| compound | symmetry | system | functional | volume [Å³ per atom] | measured |
|---|---|---|---|---|---|
| B2NP | P3m1 | pressurized to 1.5 GPa | PBEsol | 9 | - |
| Ba2CdH6 | Fm-3m | - | LDA | 14 | - |
| Ca8Ni | P-3m1 | - | PBE | 38 | - |
| barium pentafluoroaluminate | P21/m | - | r2SCAN | 14 | BaAlF5 (P212121): volume = 13.55 Å³/atom (diffraction) |
| Ba4Ta2O9 | P-3m1 | - | PBEsol | 17 | Ba4Ta2O9 (P63/m): volume = 17.83 Å³/atom (diffraction) |
| ZrSi2S6 | C2/m | - | vdW-DF-cx | 21 | - |
| Ra2SrCl6 | P-6 | - | r2SCAN+rVV10 | 29 | - |
| BeV2N4 | I-4 | no spin | r2SCAN | 11 | - |
| YCo4As3 | P4/mmm | - | PBE | 15 | - |
| 2H-copper gallium oxide | - | - | PBEsol | 11 | CuGaO2 (R-3m): volume = 11.32 Å³/atom (diffraction) |
| lithium iodide | Fm-3m | - | PBEsol | 26 | volume = 27.00 Å³/atom (diffraction) |
| iridium | - | pressurized to 5 GPa | PBE | 14 | Ir (Fm-3m) at ambient pressure: volume = 14.15 Å³/atom (diffraction) |
| TiTaAl2 | Pmmm | - | r2SCAN | 16 | - |
| Cs3TlF6 | Fm-3m | - | r2SCAN | 24 | Cs3TlF6 (I4/mmm): volume = 22.22 Å³/atom (diffraction) |
| CsCoO2 | Fdd2 | - | r2SCAN+U | 18 | - |
| NbCuAlH | P4/nmm | - | r2SCAN | 11 | - |
| dibarium nitride | R-3m | (0001) plane strained biaxially by +2.4% | PBEsol | 35 | unstrained Ba2N (R-3m): volume = 35.03 Å³/atom (293 K, diffraction) |
| Sr2PdO3 | Immm | - | r2SCAN | 15 | volume = 15.05 Å³/atom (diffraction) |
| LiTe3 | Im-3m | - | r2SCAN+rVV10 | 28 | LiTe3 (P-3c1): volume = 29.25 Å³/atom (diffraction) |
| SrAlSi | P-6m2 | - | r2SCAN | 25 | - |
| V2BeC2 | P-3m1 | - | r2SCAN | 9 | - |
| TiO2 | P2/m | - | r2SCAN | 11 | TiO2 (P42/mnm): volume = 10.41 Å³/atom (diffraction) |
| rhombohedral perovskite potassium niobium oxide | - | (0001) plane strained biaxially by -0.75% | LAK | 13 | unstrained KNbO3 (P4mm): volume = 12.98 Å³/atom (diffraction) |
| NaLi2TaSe4 | I-42m | - | r2SCAN | 27 | - |
| Co4Mn11O24 | Cm | - | r2SCAN+U | 10 | - |
| TlFe2OF5 | Immm | - | r2SCAN+U | 14 | - |
| NaBeN | P42/mmc | - | r2SCAN+rVV10 | 12 | - |
| Li3Lu3Sn2Ge | P-62m | non-spin-polarized | r2SCAN | 22 | - |
| calcium zirconium borate | R-3 | - | r2SCAN | 11 | - |
| cubic antiperovskite Ca3NSb | - | (111) plane strained biaxially by -1% | r2SCAN | 23 | unstrained Ca3NSb (Pm-3m): volume = 22.87 Å³/atom (diffraction) |
| cubic KTO | - | - | LDA | 12 | volume = 12.69 Å³/atom (298 K, diffraction) |
| LaPb3Te4 | Pm-3m | - | LDA | 33 | - |